Computed values

crystal, symmetry, system, method, remark, result, measured
intermetallic Au3Cu2, P-3m1, -, EAM (force field), without LO-TO splitting, highest optical phonon frequency at Γ 199 cm⁻¹, -
strontium magnesium antimonide SrMg2Sb2, P-3m1, -, r2SCAN+rVV10, -, ΔE_hull 0.0 meV atom⁻¹; cohesive energy of the solid 3.16 eV atom⁻¹; crystal density 4.20 g/cm³; ΔH_f (incl. SOC) -0.931 eV atom⁻¹, "density = 4.2 g/cm³ (Al2CaSi2 type, X-ray density)"
zirconium aluminum silicide Zr2AlSi2, -, "thin (100)-oriented layer, about 8 Å thick (on the ordered crystal's own axes)", MS-PBEl, -, E_vac − E_F 4.11 eV, -
magnesium nickel rhodium carbide MgNiRh2C, P4/mmm, -, r²SCAN, "metallic, and in good metals electrons carry most of the heat", bulk/shear modulus ratio 2.16; longitudinal elastic wave velocity (v_l) 6.46 km/s; transverse acoustic velocity 3.46 km/s; average speed of sound 3.87 km/s; characteristic Debye temperature Θ 498 K; theoretical minimum κ_L 1.4 W m-1 K-1, -
LiCa5CoPd3N2, Pmm2, -, r²SCAN, -, bulk modulus K 69 GPa, -
Mn4FeGa, C2/m, -, r²SCAN, -, Mn 3d electron count per atom (filled states) 5.7; normalized first moment of the occupied Mn 3d projected density of states about E_F -2.86 eV; Fe 3d electron count per atom (filled states) 6.9; normalized first moment of the occupied Fe 3d projected density of states about E_F -1.62 eV; Ga 4s electron count per atom (filled states) 1.3; normalized first moment of the occupied Ga 4s projected density of states about E_F -7.26 eV, -
lutetium bismuth oxide LuBiO3, Pnma, "bismuth vacancy (VBi), in the growth that favours it most", r2SCAN with HSE06 band edges, "further charges may be stable; From another starting structure this defect rearranged the whole cell, so a lower form exists, its energies are upper limits, and its levels may be wrong", defect formation enthalpy with the Fermi energy at midgap 0.02 eV, -
intermetallic Sc5Al2, R-3m, -, r²SCAN, -, absorptive part ε_2 of the interband dielectric function averaged from 800 to 2500 nm 36, -
lanthanum nickel tin oxide La2NiSnO6, P21/c, at 300 K, r2SCAN+U, -, frequency at 50% cumulative lattice thermal conductivity for 100 nm grains 62 cm⁻¹; frequency at 90% cumulative lattice thermal conductivity for 100 nm grains 217 cm⁻¹, -
VO2, P21/c, -, r2SCAN+U, -, saturation magnetization 0.38 T, -
praseodymium ruthenium phosphide PrRu2P2, I4/mmm, "(103) slab, Ru-terminated, with P beneath", r²SCAN, -, "surface relaxation Δz of the outer Ru atoms (relative to the slab center, outward positive) -0.20 Å", -
V2O5 (divanadium pentoxide), P-1, "+2% uniaxial strain along [100], other dimensions held", rVV10, -, min. optical phonon freq. at Γ (imag. as negative) 72.91 cm⁻¹, -
LaNiRhGaSb, P4/nmm, -, r²SCAN, -, reflectance at 450 nm 43 %; reflectance at 550 nm 49 %; reflectance at 633 nm 53 %; reflectance at 650 nm 53 %, -
magnesium manganese gallium nitride Mg2MnGaN4, Pmn21, -, r²SCAN, -, net magnetization 0.25 Bohr magnetons per atom, -
intermetallic CrNi2Pt, P4/mmm, -, r²SCAN, -, abs(m_spin) on Cr (SOC) 2.83 μ_B; abs(m_spin) on Ni (SOC) 0.33 μ_B; total spin moment (SOC included) 2.27 μB per formula unit, -
AlSi3O3N3, Amm2, -, r²SCAN, -, crystal density 3.11 g/cm³; cohesive energy of the solid 6.11 eV atom⁻¹, -
C10H8Cl4O6Pb, C2/c, -, HSE06, -, "theoretical min. direct gap 4.68 eV; theoretical band gap with SOC 4.60 eV; theoretical direct gap E_g,dir with spin-orbit coupling included 4.60 eV", -
orthorhombic Sb2S3(100)/perovskite YScO3(001), -, -, r2SCAN+rVV10 with HSE06 band edges, -, valence-band offset (Sb2S3 minus YScO3) 1.38 eV; conduction-band offset (Sb2S3 minus YScO3) -3.14 eV, -
ordered Mg0.75Zn0.25Pd3, P4/mmm, -, r²SCAN, -, Pd 4d electron count per atom (filled states) 9.5; normalized first moment of the occupied Pd 4d projected density of states about E_F -2.59 eV; Zn 3d electron count per atom (filled states) 10; normalized first moment of the occupied Zn 3d projected density of states about E_F -7.00 eV, -
Zr2Ti2C3, C2/m, -, PET-OMAD-S (machine-learned potential), without LO-TO splitting, highest optical phonon frequency at Γ 633 cm⁻¹, -
chalcopyrite-type CuPN2, -, p-type transport, r2SCAN+SOC, -, peak thermoelectric power factor per relaxation time at 300 K 22 ×10¹⁰ W/(m K² s); peak thermoelectric power factor per relaxation time at 600 K 24 ×10¹⁰ W/(m K² s); peak thermoelectric power factor per relaxation time at 900 K 21 ×10¹⁰ W/(m K² s), -
lutetium platinum boride LuPt2B, P6222, -, r²SCAN, -, bare intraband plasma frequency ħω_p 1.66 eV; minimum unscreened plasma energy over polarizations 1.40 eV; lowest plasmon frequency 14.81 eV; percentage of solar radiation absorbed by an opaque slab 47 %; visible light transmittance of a 10 nm film 24 %; hyperbolic spectral bandwidth Δ(ħω) 0.00 eV, -
Al2GeS, I-42d, p-type transport, r2SCAN+SOC, -, "S (300 K, doping 1e+18 cm⁻³) 606 uV/K; S (300 K, doping 1e+19 cm⁻³) 410 uV/K; S (300 K, doping 1e+20 cm⁻³) 230 uV/K; S (300 K, doping 1e+21 cm⁻³) 117 uV/K", -
NaLi2Sb, Fm-3m, -, r²SCAN, -, mean Na Bader volume 9.8 Å³; mean Li Bader volume 4.1 Å³; mean Sb Bader volume 60.9 Å³, -
copper chromium telluride Cu3Cr3Te8, R-3m, -, r²SCAN, -, Fermi-level DOS including spin-orbit effects 0.42 per eV per atom, -
intermetallic Ca2AgAl3, P63/mmc, -, r²SCAN, -, bulk modulus K 63 GPa, -
intermetallic Pd6Au5Zn, Cmmm, -, r²SCAN, -, second-order elastic constant C44 90.3 GPa; second-order elastic constant C55 88.3 GPa; second-order elastic constant C66 7.7 GPa, -
YBi2O4Br, P4/mmm, -, r2SCAN+SOC, -, "σ/τ (undoped, 900 K) 0.00040 ×10¹⁸ per Ω m s", -
CuF(OH) bilayer, -, -, r2SCAN+rVV10, -, W_sep 0.961 J/m2; in-plane interlayer spring constant per unit area (k_∥) 21.9 GPa/nm; vdW gap between facing atomic planes 1.012 Å, -
InBY4Sb6, Cm, -, MACE-MPA-0 (machine-learned potential), -, min. optical phonon freq. at Γ (imag. as negative) 17.12 cm⁻¹, -
monoclinic iron(III) arsenate, -, -, r²SCAN, -, maximum local magnetic moment 3.79 μ_B; saturation magnetization 0.00 T; FM stabilisation energy against the most favourable competing order -50 meV per magnetic atom, "ordered moment = 4.01 μB (for Fe, 4.2 K, time-of-flight neutron powder diffraction)"
ordered Hf0.75Zr0.25O2, I-42m, "aluminum-for-zirconium substitution (AlZr), in the growth that favours it most", r2SCAN with HSE06 band edges, -, defect formation enthalpy with the Fermi energy at midgap 0.32 eV, -